Computed values

Calculations on ordered YGa$_{4.5}$Al$_{0.5}$ (P4/mmm, no. 123) with r²SCAN yield a volume per atom of 18.6 Å^3/atom.
Calculations on Mg$_{2}$HfO$_{4}$ (Imma, no. 74) (no spin) with r²SCAN yield a volume per atom of 11.7 Å^3/atom.
With r²SCAN, we obtain for BaNd$_{2}$CoS$_{5}$ (I4/mcm, no. 140) an in-plane (ab) electron effective mass of 2.4 m_e and a m$_{e}$*[001] of 1.9 m_e.
With HSE06, we obtain for Sr2SnO4 (P42/ncm) a calculated direct gap E$_{g}$^dir of 4.56 eV and a calculated band gap with SOC of 4.57 eV. In experiments on Sr2SnO4 (Cmce), the optical gap is 4.6 eV (roughly, at an unstated temperature, by optical absorption).